Simulation summary

crystal  symmetry  system  lab value  functional  remark  result
sudburyite (PdSb)  -  -  volume 20.10 Å³/atom (diffraction)  DFT (PBE)  -  volume 21.1 Å3/atom
wurtzite ZnTe  #186  at 3 GPa  ZnTe (phase not stated) at ambient pressure: electron mass 0.122 m_e (3.5 K, cyclotron resonance)  GLLB-SC  doubtful: the result may have an error that comes from the set-up or the analysis  average electron effective mass 0.15 m_e
LiMgAs  F-43m  -  -  PBEsol+D3  -  volume 19.2 Å3/atom
C1b MnPtSb  -  neutral missing Pt atom, 24-atom cell  -  r2SCAN meta-GGA  -  N(E) within ~0.4 eV of EF 0.336 states/eV per atom; spin polarisation near the Fermi level 42.20 %; net spin magnetisation per cell 33.21 μ_B; max. atomic spin moment ms 4.170 μ_B